DFT results

Ba<sub>2</sub>TeO<sub>5</sub> (space group C2) was studied in HSE06, where its computed energy gap equals 4.11 eV.

Within r2SCAN+U, VK<sub>2</sub>Br<sub>2</sub>F<sub>4</sub> (space group Fmmm) is found to have an energy separation between the spin-up and spin-down valence band maxima of 0.72 eV and an opposite-spin CBM relative to the overall CBM of 0.70 eV.

Ba<sub>5</sub>Si<sub>2</sub>N<sub>6</sub> (space group C2/m) was studied in r2SCAN shifted to the HSE06 gap, where its computed absorption onset relative to the band gap equals 0.36 eV, its lowest photon energy with direct absorption coefficient α<sub>dir</sub> ≥ 10 μm⁻¹ equals 3.24 eV, its direct absorption coefficient at 589 nm equals 0.031 per μm and its photovoltaic efficiency limit of a 0.5 μm film from direct optical transitions equals 14.4 %.

Within HSE06, Pd<sub>6</sub>Bi<sub>4</sub>O<sub>19</sub> (space group I23) is found to have a computed energy gap of 0.00 eV.

Within r2SCAN+rVV10, C<sub>12</sub>H<sub>9</sub>Cl<sub>2</sub>N<sub>5</sub>OZn<sub>2</sub> (space group C2/c) is found to have a formation enthalpy of -0.24 eV per atom.

Within HSE06, MgYKSe<sub>3</sub> (space group Cmcm) is found to have a computed minimum direct band gap of 3.36 eV, a computed band gap including spin-orbit coupling of 3.15 eV and a computed direct band gap with SOC of 3.25 eV.

Within r2SCAN, Ru<sub>2</sub>NiLa<sub>6</sub> (space group C2/m) is found to have a first-neighbor distance r(La–Ru) of 2.65 Å and a first-neighbor distance r(La–Ni) of 2.84 Å.

The (001) surface of monoclinic SiP2O7 (space group P21/c) (ending in O over P, from the bulk band edges) was studied in HSE06, where its surface EA equals 3.83 eV.

Within HSE06, an As vacancy in CuAu-I AlGaAs<sub>2</sub> is found to have a (-1/-2) defect level above the top of the valence band of 1.60 eV, a (-1/-2) defect level below the bottom of the conduction band of 0.24 eV, a (-2/-3) defect level above the top of the valence band of 1.76 eV and a (-2/-3) defect level below the bottom of the conduction band of 0.09 eV.

Within HSE06, Y3GaO6 (space group Cmc21) is found to have a computed minimum direct band gap of 5.57 eV. Experiment gives it a band gap of 5.49 eV (powder, UV-visible absorption).

YLuO<sub>3</sub> (space group P6<sub>3</sub>/mmc) was studied in r2SCAN, where its m<sub>h</sub>* (ab plane) equals 3.1 m₀ and its m<sub>h</sub>* (∥ c) equals 0.75 m₀.

Within r2SCAN+rVV10, Ag<sub>4</sub>Se (space group Pmn2<sub>1</sub>) is found to have a net magnetic moment μ of 0.00 μB per atom.